Simulation summary

According to r2SCAN, Nb1 Ti2 Zn1 (P4/mmm) has an unscreened Drude ħω_p of 3.26 eV, a minimum principal-axis bare plasma energy ħω_p,min of 1.80 eV, a lowest-energy plasmon of 17.79 eV, a solar absorptivity of the opaque material of 42 %, a fraction of daylight transmitted by a 10-nm-thick film of 18 % and a spectral extent of optical hyperbolicity of 0.00 eV. According to r2SCAN, Rh1 Te1 Y1 (F-43m) has an elastic modulus C44 of 45.76 GPa, a Voigt-Reuss-Hill Poisson ratio ν_VRH of 0.300, a longitudinal wave speed cL in a polycrystal of 4.708 km s⁻¹, a polycrystalline transverse sound velocity of 2.515 km s⁻¹ and a Debye temperature (elastic) of 294.4 K. At the r2SCAN level, Si1 Ti1 Y1 (P4/nmm) shows an average volume per atom of 20.7 Å³ per atom. According to r2SCAN+rVV10, Pt33 Te31 (R3m) has a bulk modulus B0 of 74 GPa. According to r2SCAN with HSE06 band edges, Y on Ba's site in 2H-BaNiO3 (P63/mmc) has a (0/+1) level relative to the valence band maximum of 2.27 eV and a (0/+1) level's depth below the conduction band minimum of 0.98 eV. According to PBEsol ΔSCF, scaled to measurement, Al1 La1 Li2 O4 (P3₁21) has an estimated position of the lowest-energy 4f–5d absorption of trivalent cerium of 3.01 eV. According to r2SCAN, Rh1 Si5 U1 (P4/mmm) has a frequency of the lowest Γ-point optical mode (negative values denote imaginary frequencies) of -64.83 cm-1. At the r2SCAN level, CaMgPt4 (F-43m) shows an ωp of 4.81 eV, an rms band velocity at the Fermi level of 3.89 ×10⁵ m/s and a λ × ρ0 of 9.97 ×10⁻¹⁶ Ω m². At the r2SCAN level, Ta5Ga13 (Cmmm) shows an imaginary dielectric function ε2 (interband only) at 0.5 eV of 22, an imaginary dielectric function ε2 (interband only) at 0.75 eV of 17, an imaginary dielectric function ε2 (interband only) at 1 eV of 19, an imaginary dielectric function ε2 (interband only) at 1.25 eV of 16, an imaginary dielectric function ε2 (interband only) at 1.5 eV of 17 and an imaginary dielectric function ε2 (interband only) at 2 eV of 21. According to r2SCAN, Mo2 O6 Ta1 Ti1 (R3) (lattice fixed to that of TiVMo₂O₆) has a frequency of the lowest Γ-point optical mode (negative values denote imaginary frequencies) of -142.4 cm-1. According to SevenNet-l3i5 (machine-learned potential), As4 B5 Sb1 (R3m) has an elastic modulus C44 of 54.19 GPa, a Voigt-Reuss-Hill Poisson ratio ν_VRH of 0.276, an empirical Vickers hardness estimate of 9.126 GPa, a longitudinal wave speed cL in a polycrystal of 6.032 km s⁻¹, a polycrystalline transverse sound velocity of 3.355 km s⁻¹ and a Debye temperature (elastic) of 454.0 K. At the r2SCAN level, C1 Hf1 Sn1 Ti1 (P-3m1) shows an ωp of 4.47 eV, an rms band velocity at the Fermi level of 4.88 ×10⁵ m/s, a λ × ρ0 of 14.5 ×10⁻¹⁶ Ω m², a plasma frequency along the direction where it is lowest of 2.77 eV, a maximum plasma frequency of 5.11 eV and a product of resistivity and electron mean free path along the most favourable axis of 11.3 ×10⁻¹⁶ Ω m². According to r2SCAN+U, K2 Ni1 O2 (I4/mmm) has a Néel transition temperature of 6.3 K, a magnetic ordering temperature in the mean-field approximation of 19 K, a Curie–Weiss θ of -29 K, a spin wave (SW) bandwidth WSW of 4.9 meV and a highest magnon speed of 2.0 km s⁻¹. According to r2SCAN with HSE06 band edges, a Co substitutional on Li in B1 Li3 O3 (P2₁/c) (4e site at (0.01, 0.23, 0.48), most favorable growth conditions for the defect) has a defect formation energy ΔHD,q (q = -3, EF = EV) of 21.62 eV. According to r2SCAN, Hf5 Pt1 Zn4 (P4/mmm) has a Hf 5d contribution to N(EF) in states per eV per Hf atom of 0.75, a Pt 5d contribution to N(EF) in states per eV per Pt atom of 0.43 and a Zn 3d contribution to N(EF) in states per eV per Zn atom of 0.011. At the r2SCAN level, Ga1 Li1 S1 Se1 (I2₁2₁2₁) shows a frequency of the lowest Γ-point optical mode (negative values denote imaginary frequencies) of 90.69 cm-1, a direction-averaged optical dielectric constant of 4.967 and a direction-averaged n(0) of 2.229.